First-principles data

orthorhombic Ce2CuGe6 (space group Amm2) / r2SCAN / mean atomic volume: 20.7 Å³/atom; vs observed: volume 20.56 Å³/atom (diffraction)